rubidium potassium niobium oxide (Rb₂KNb₃O₉) [No. 156], at 12 GPa by hybrid DFT (HSE06) -> onset of strong absorption (10 per μm) 4.396 eV, reflectance at 589 nm 14.14 %, refractive index at 589 nm 2.205, extinction coefficient at 589 nm 0.000, refractive index at 193 nm 2.342, extinction coefficient at 193 nm 1.142
PtAs [P-3m1] by DFT (r2SCAN) -> electrons per atom (filled shells, Pt 5d) 8.8, band centre from the Fermi level (filled shells, Pt 5d) -3.57 eV, electrons per atom (filled shells, As 4s) 1.7, band centre from the Fermi level (filled shells, As 4s) -11.40 eV, electrons per atom (filled shells, As 4p) 3.3, band centre from the Fermi level (filled shells, As 4p) -4.08 eV
intermetallic Ca₃Ni₃Zn [No. 63] by DFT (r2SCAN) -> states at the Fermi level 0.51 per eV per atom
La2Ir3CuGe4 [P-4m2] by DFT (r2SCAN) -> reflectance (450 nm) 39 %, reflectance (550 nm) 47 %, reflectance (633 nm) 53 %, reflectance (650 nm) 55 %
Ti5CuSb3 [P63/mcm], (10-11) surface, ending in half a plane of Ti2Cu over Sb by DFT (r2SCAN) -> surface energy 1.60 J/m²
lanthanum nickel gallium sulfide (La₃NiGaS₇) [No. 173] by DFT (r2SCAN) -> isochoric specific heat at 298 K 0.359 J/(g K)
Sn2Ge2ClF7 [C2] by r2SCAN+rVV10 -> density 4.32 g/cm³, cohesive energy 4.05 eV/atom
C₁₈H₁₂Br₅Fe₂N₆S₆ [No. 146] by r2SCAN+rVV10 -> volume 14.9 Å³ per atom
CaPd3 [I4/mmm] by DFT (r2SCAN) -> states at the Fermi level 0.65 per eV per atom
intermetallic AgGa [No. 59] by DFT (r2SCAN) -> permittivity at 633 nm (ε1) -26, permittivity at 633 nm (ε2) 21
V₂AlC MAX phase [No. 194] by LAK (remark: without LO-TO splitting) -> highest zone-center phonon frequency 697 cm⁻¹
intermetallic InSn [No. 187], 3 + 3 superlattice by DFT (LDA) -> calculated band gap 0.00 eV [experiment: InSn (phase not stated): band gap = 0 eV (a metal, no gap)]
D03 Fe₃Ge by DFT (r2SCAN) -> net magnetic moment 1.69 μB per atom [experiment: saturation moment per atom = 1.323 μB (saturation magnetisation)]
SnMn₄Se₂Te₃ [No. 119] by WC -> density of states within about 0.2 eV of the Fermi level 0.260 states/eV per atom, spin polarisation near the Fermi level -47.60 %, largest spin moment on one atom 4.757 μB
InAlN2 [Pmc21], N vacancy, site 2a at 0 0.19 0.59 by DD-RSH-CAM (remark: further charges may be stable) -> transition level above valence band (+3/+1) 0.73 eV, transition level below conduction band (+3/+1) 2.16 eV, transition level above valence band (+1/0) 2.86 eV, transition level below conduction band (+1/0) 0.03 eV
Ir8In [I4/mmm] by DFT (r2SCAN) -> interband ε2 (0.5 eV) 185, interband ε2 (0.75 eV) 147, interband ε2 (1 eV) 73, interband ε2 (1.25 eV) 49, interband ε2 (1.5 eV) 44, interband ε2 (2 eV) 35
BaC6 [P63/mmc], (0001) surface, another cut by r2SCAN+rVV10 -> surface energy 0.79 J/m²
intermetallic Zr₂IrCo [No. 123] by PET-OMat-S (machine-learned potential) (remark: without LO-TO splitting) -> highest zone-center phonon frequency 206 cm⁻¹
AuF4 [Fdd2] by DFT (r2SCAN) -> energy above hull 39 meV/atom, cohesive energy 2.37 eV/atom, density 6.52 g/cm³, formation energy with spin-orbit coupling -1.028 eV/atom
La2Cu2Zn15 [R-3m] by DFT (r2SCAN) -> unscreened plasma energy of free electrons 3.69 eV, least unscreened plasma energy over polarisations 3.55 eV, lowest plasmon 12.47 eV, plasmonic quality −ε1/ε2 at 633 nm 0.22, sunlight absorbed by an opaque piece 33 %, daylight through a 10 nm film 16 %
FeThN2 [P4/mmm] by PBEsol+DMFT at 600 K, paramagnetic -> instantaneous local moment by DMFT 2.62 μB, lasting local moment by DMFT 2.19 μB, paramagnet's gap by DMFT 0.0 eV
intermetallic LiRuSn₄ [No. 140] by DFT (r2SCAN) -> unscreened plasma energy of free electrons 3.65 eV, least unscreened plasma energy over polarisations 2.94 eV, lowest plasmon 14.67 eV, sunlight absorbed by an opaque piece 46 %, daylight through a 10 nm film 17 %, width of hyperbolic range 0.00 eV
Zr5Ru6Sn [Immm], 119Sn Mössbauer spectrum by DFT (r2SCAN) -> isomer shift against CaSnO3 or SnO2 (Sn) 1.30 mm/s, quadrupole splitting (Sn) -0.18 mm/s, field gradient Vzz (Sn) 2.12 ×10²¹ V/m², field gradient's asymmetry (Sn) 0.27
intermetallic Ba₂SrGa₂Sn₂ [No. 71] by DFT (r2SCAN) -> field gradient Vzz (Ba) 2.42 ×10²¹ V/m², field gradient's asymmetry (Ba) 0.86, quadrupole coupling size (Ba) 13.8 MHz, highest NQR line (Ba) 7.71 MHz, field gradient Vzz (Sr) 0.61 ×10²¹ V/m², field gradient's asymmetry (Sr) 0.81
ordered Zr₀.₅Ti₀.₅Ag₂ [No. 123] by DFT (r2SCAN) -> states at the Fermi level 0.33 per eV per atom
Si₀.₆₆Ta₀.₃₄O₂.₁₇ glass by a learned potential -> density 3.837 g/cm³, number density 63.795 atoms/nm³, mean coordination of the cations 4.405
manganese tin sulfide (MnSnS₂) [No. 166] by DFT (r2SCAN) -> elastic constant (C11) 92.6 GPa, elastic constant (C12) 42.7 GPa, elastic constant (C13) 31.1 GPa, elastic constant (C33) 164 GPa, elastic constant (C44) 7.3 GPa, elastic constant (C14) 5.3 GPa
hafnium oxynitride glass (N/(N+O) = 0.44) by DFT (r2SCAN) (remark: a learned potential made the glass) -> static dielectric constant 24.4
ordered Cd₀.₅Zn₀.₅SnO₃ [No. 146] by DFT (r2SCAN) -> lowest optical phonon at the zone centre (negative if imaginary) 113.1 cm⁻¹
Sr₂Mn₂O₄Se [No. 62] by DFT (r2SCAN) -> bulk over shear modulus 2.30, longitudinal sound speed 5.07 km/s, transverse sound speed 2.66 km/s, mean sound speed 2.97 km/s, Debye temperature 344 K, minimum lattice thermal conductivity 0.87 W/(m K)
Ba₄SbTe₂ [No. 141] by r2SCAN+rVV10 -> nearest neighbours (Ba–Te) 3.41 Å, nearest neighbours (Ba–Sb) 3.48 Å
ZnGaSiAs3 [Cm] by DFT (r2SCAN) -> density 4.90 g/cm³, cohesive energy 3.25 eV/atom